Calculated properties

crystal; space group; system; functional; cell volume per atom [Å³ per atom]; experiment
tetragonal Al8Fe4Gd; I4/mmm; -; r2SCAN meta-GGA; 14.7; -
B19 TiAu; Pmma; +1% biaxial strain in the (001) plane; HSE06 hybrid DFT; 17.1; unstrained TiAu (Pm-3m): volume 17.23 Å³/atom (diffraction)
InAl6P7; R3m; +1% uniaxial strain along [11-20]; r2SCAN meta-GGA; 21.3; -
tetragonal ordered Ta2.5Nb0.5W2; P4/mmm; -; r2SCAN meta-GGA; 17.0; -
trigonal Nb2FeCa3O9; P-3m1; at 6 GPa; r2SCAN meta-GGA; 12.0; -
HgInPTe; R3m; -; HSE06 hybrid DFT; 30.0; -
tetragonal ordered Ga0.2Al0.8As; I-4; -; DFT (PBEsol); 22.8; -
rhombohedral SnLa2PbO6; R3; -; PBEsol+D3; 16.1; -